Simulation summary

According to an optimally tuned hybrid, Si₁₂O₂₃ [P1, triclinic] has a computed bandgap energy of 8.38 eV.
According to PBE, AlZr₂Te₂ [I4/mmm, tetragonal] has a computed bandgap energy of 0.00 eV.
According to HSE06, KNaLuF₅ [Ama2, orthorhombic] has a computed bandgap energy of 8.45 eV.
At the HSE06 level, CaIn₂P₂ [R3̄m, rhombohedral] shows a computed bandgap energy of 1.08 eV.
At the HSEsol level, cubic Mg₂Si shows a computed bandgap energy of 0.53 eV. In experiments on it, the band gap is 0.77 eV (antifluorite, 0 K, indirect).
According to LAK, matlockite-type LaOI has a computed bandgap energy of 3.98 eV. Experiment gives it an optical gap of 4.82 eV (powder, diffuse reflectance edge).
At the GW (G0W0 from PBEsol) level, BN [P6̄m2, hexagonal] (initial symmetry P6̄m2) shows a computed bandgap energy of 5.95 eV. As measured, it has an optical gap of 6.04 eV (deep-UV cryogenic micro-photoluminescence of the exciton).
According to r2SCAN, LiSrN₂ [Amm2, orthorhombic] has a computed bandgap energy of 0.00 eV.
At the r2SCAN level, TaNbMoP3 [Amm2] (+1% uniaxial strain along [100]) shows a computed bandgap energy of 0.00 eV.
According to DD-r2SCANH with spin-orbit coupling, LiY3SiSe7 [P63] has a computed bandgap energy of 2.95 eV.
According to PBEsol, MgAl2O4 spinel [Fd-3m] (-3% biaxial strain in the (001) plane) has a computed bandgap energy of 5.43 eV.
According to r2SCAN, CsMn2Zn2As3 [P4mm] has a computed bandgap energy of 0.36 eV.
At the GW (G0W0 from PBE) level, LiHF₂ [R3̄m, rhombohedral] shows a computed bandgap energy of 12.69 eV.
At the LDA level, ScGaAlN₃ [P3m1, trigonal] shows a computed bandgap energy of 1.28 eV.
According to HSE06, Na8(HPO4)(PO4)2 [Pmn21] has a computed bandgap energy of 5.62 eV.
At the PBEsol level, CdZnS2 [Cm] shows a computed bandgap energy of 1.36 eV.
According to LDA, vacancy-ordered double perovskite Rb₂SnCl₆ has a computed bandgap energy of 2.29 eV. In experiments on Rb2SnCl6 (Fm-3m), the optical gap is 4.42 eV (powder, diffuse reflectance).
According to PBE, Pt ((001)-plane biaxial strain: +2.4%) has a computed bandgap energy of 0.00 eV. Experimentally, unstrained Pt (Fm-3m) has a band gap of 0 eV (a metal, no gap).
At the HSE06+D3(BJ) level, Li₂Ag₂Cl₃Br [R3m, rhombohedral] shows a computed bandgap energy of 3.99 eV.
According to revPBE+D3(BJ), the (112̄0) surface of Al₂PAs [R3m, rhombohedral] (film 4.0 angstroms in thickness) has a computed bandgap energy of 2.19 eV.
At the HSE06 level, Cs2AgSbI6 [R-3] shows a computed bandgap energy of 0.99 eV.
According to PBE, InVO₃ [R3̄, rhombohedral] has a computed bandgap energy of 2.20 eV.
At the PBEsol level, Ca₂SbBr [Fm3̄m, cubic] shows a computed bandgap energy of 0.87 eV.
At the WC level, a 2D sheet of HfZrSe₄ (same cell size and shape as HfZrS₄) shows a computed bandgap energy of 0.00 eV.
At the revPBE level, ZrTiC [R3m, rhombohedral] shows a computed bandgap energy of 0.00 eV.
According to PBEsol, the (010) surface of Ta₂O₅ [Pmmn, orthorhombic] (film 19.7 angstroms in thickness) has a computed bandgap energy of 0.96 eV. Experiment gives bulk Ta2O5 (phase not stated) a band gap of 4.0 eV (approximate).
According to HSE06, Ba₃SiO [P6₃/m, hexagonal] has a computed bandgap energy of 1.14 eV. Experimentally, Ba3SiO (orthorhombic inverse perovskite, Pnma) has a band gap of 0.62 eV (ceramic, 300 K, diffuse reflectance).
According to r2SCAN+rVV10, AgIn2Te4 [I-4] has a computed bandgap energy of 0.00 eV.
At the GW (G0W0 from PBE) level, γ-CuBr (at 1.5 GPa) shows a computed bandgap energy of 1.36 eV. Experiment gives CuBr (γ, F-43m) at ambient pressure a band gap of 2.91 eV (298 K, direct).
According to r2SCAN, ν-DyBO₃ (remark: 4f levels left out) has a computed bandgap energy of 6.13 eV.
According to WC, rock-salt SrTe [Fm-3m] (at 0.5 GPa) has a computed bandgap energy of 1.52 eV. Measurements on SrTe (Fm-3m) at ambient pressure find a smallest direct gap of 3.6 eV (optical spectroscopy).
At the HSE06 level, Zn₃In₂O₆ [R3m, rhombohedral] shows a computed bandgap energy of 2.23 eV. As measured, Zn3In2O6 (lamellar, wurtzite-type ZnO slabs interspersed with InO3 lamella, R-3m) has a band gap of 2.6 eV.